We ran r2SCANh on Al2AsSb (P-4m2) (-2.4% biaxial strain in the (001) plane) and found that its calculated smallest direct gap is 1.523 eV, its energy relative to the unstrained cell is 10.50 meV/atom and its mean in-plane stress, positive in tension is -2.739 GPa.
When SrCaAl2Si2N6 (P1, #1) is calculated with HSE06, the volume is 11.9 Å³ per atom.
When amorphous Si94Al6 oxynitride with 13% N is calculated with r2SCAN+rVV10 (remark: a learned potential made the glass), the density is 2.41 g/cm³.
We ran r2SCAN with HSE06 band edges on O vacancy in CaAlTaO5 (C2/c) (site 8f at 0.19 0.44 0.91, in the growth that favours it most) and found that its formation energy with Fermi level at valence band top (charge +2) is -6.22 eV, its formation energy with Fermi level at valence band top (charge +1) is -1.73 eV, its formation energy with Fermi level at valence band top (charge 0) is 2.05 eV and its formation energy with Fermi level at valence band top (charge -1) is 7.13 eV.
When PdCu3 (Cmcm, #63) is calculated with PBEsol, the volume is 12.3 Å³ per atom. As measured, PdCu3 (P4/mmm) has a volume of 12.50 Å³/atom (diffraction).
When Li3Sr2Bi (R-3m, #166) is calculated with r2SCAN+rVV10, the largest atomic moment is 0.11 μB, the magnetisation is 0.00 T, the size of the spin polarisation at Fermi level is 0.00 % and the lead of parallel spins over the best other order is -33 meV per magnetic atom.
When K3PuV2O8 (P-3m1, #164) is calculated with r2SCAN, the distance to the next valence band of its spin is 0.05 eV.
When Cu2NiIrO6 (R3, #146) is calculated with r2SCAN+U, the calculated band gap is 0.00 eV.